DFT results

[r2SCAN meta-GGA] orthorhombic CrSbS3 (chromium antimony trisulfide) (space group Pnma) (remark: the magnetic order is undecided): highest magnetic moment on any atom = 2.76 μB, saturation magnetic polarisation J_s = 0.33 T, energetic preference for ferromagnetism over the lowest-lying alternative ordering = 1 meV per magnetic atom [experimental value: ordered moment = 2.37 μB (for Cr, neutron powder diffraction)]
[HSE06 hybrid DFT] rhombohedral Fe2LiO6Os (space group R3): highest magnetic moment on any atom = 3.96 μB, saturation magnetic polarisation J_s = 0.34 T, energetic preference for ferromagnetism over the lowest-lying alternative ordering = -70 meV per magnetic atom
[r2SCAN meta-GGA] CsCl-type GdRh: highest magnetic moment on any atom = 7.08 μB, saturation magnetic polarisation J_s = 1.98 T, spin polarization ratio at the Fermi energy (absolute value) = 1 %, energetic preference for ferromagnetism over the lowest-lying alternative ordering = 12 meV per magnetic atom [experimental value: GdRh (phase not stated): saturation moment per atom = 3.3 μB (4.2 K)]
[r2SCAN meta-GGA] trigonal SnTiV (space group P-3m1): highest magnetic moment on any atom = 2.22 μB, saturation magnetic polarisation J_s = 0.00 T, spin polarization ratio at the Fermi energy (absolute value) = 0.0 %
[r2SCAN+U] RbCr2F7 (space group Pmc21): highest magnetic moment on any atom = 2.36 μB, saturation magnetic polarisation J_s = 0.00 T, energetic preference for ferromagnetism over the lowest-lying alternative ordering = -11 meV per magnetic atom
[DFT (PBE)] cubic AsNi7 (space group Fm-3m): highest magnetic moment on any atom = 0.57 μB, saturation magnetic polarisation J_s = 0.32 T, spin polarization ratio at the Fermi energy (absolute value) = 57 %, energetic preference for ferromagnetism over the lowest-lying alternative ordering = 9 meV per magnetic atom
[r2SCAN meta-GGA] NaLaMn2Si2 (space group P4mm): highest magnetic moment on any atom = 3.75 μB, saturation magnetic polarisation J_s = 0.00 T, spin polarization ratio at the Fermi energy (absolute value) = 0.0 %, energetic preference for ferromagnetism over the lowest-lying alternative ordering = -193 meV per magnetic atom
[r2SCAN meta-GGA] cubic BeCo2V (space group Fm-3m): highest magnetic moment on any atom = 1.11 μB, saturation magnetic polarisation J_s = 0.00 T, spin polarization ratio at the Fermi energy (absolute value) = 0.0 %, energetic preference for ferromagnetism over the lowest-lying alternative ordering = -50 meV per magnetic atom
[r2SCAN+U] Sr2CoFeO6 (space group I4/mmm): highest magnetic moment on any atom = 3.28 μB, saturation magnetic polarisation J_s = 0.72 T, spin polarization ratio at the Fermi energy (absolute value) = 65 % [experimental value: SrFe0.5Co0.5O3 (alloy, Pm-3m): saturation moment per atom = 0.6 μB]
[HSE06 hybrid DFT] V4O7 (space group P-1): highest magnetic moment on any atom = 1.42 μB, saturation magnetic polarisation J_s = 0.63 T, energetic preference for ferromagnetism over the lowest-lying alternative ordering = 6 meV per magnetic atom
[r2SCAN meta-GGA] O6Os2Rb β-pyrochlore: highest magnetic moment on any atom = 0.79 μB, spin polarization ratio at the Fermi energy (absolute value) = 0.0 %
[r2SCAN meta-GGA] orthorhombic LiN4V3 (space group Cmmm): highest magnetic moment on any atom = 0.81 μB, saturation magnetic polarisation J_s = 0.05 T, spin polarization ratio at the Fermi energy (absolute value) = 5 %, energetic preference for ferromagnetism over the lowest-lying alternative ordering = -25 meV per magnetic atom